LiGaSnSe4 in I-4
functional: r2SCAN+rVV10
volume per atom: 26 Å³/atom

Ti3C2Si MAX phase, at 1.5 GPa
functional: r2SCAN
volume per atom: 12 Å³/atom
experimental value: Ti3C2Si (P63/mmc) at ambient pressure: volume = 11.96 Å³/atom (diffraction)

VNi12In3 in P4/mmm
functional: r2SCAN
volume per atom: 12 Å³/atom

TlAlSe2 in I4/mcm
functional: r2SCAN+rVV10
volume per atom: 26 Å³/atom

Mn5CrO8 in C2/m
functional: r2SCAN+U
volume per atom: 11 Å³/atom

Cu3VO3Te in R3m
functional: HSE06
volume per atom: 18 Å³/atom

ScHfPdPt in F-43m
functional: r2SCAN
volume per atom: 18 Å³/atom

Mo9S26 in Cm
functional: r2SCAN+rVV10
volume per atom: 23 Å³/atom

W2MoS2Se4 in P3m1
functional: r2SCAN+D3(BJ)
volume per atom: 20 Å³/atom

ScPtAs in F-43m
functional: r2SCAN
volume per atom: 19 Å³/atom

Ni2W2O9 in Cmc21
functional: r2SCAN+U
volume per atom: 14 Å³/atom

ZrRhPdAu in Pmmm, -1.6% uniaxial strain along [010]
functional: r2SCAN
volume per atom: 16 Å³/atom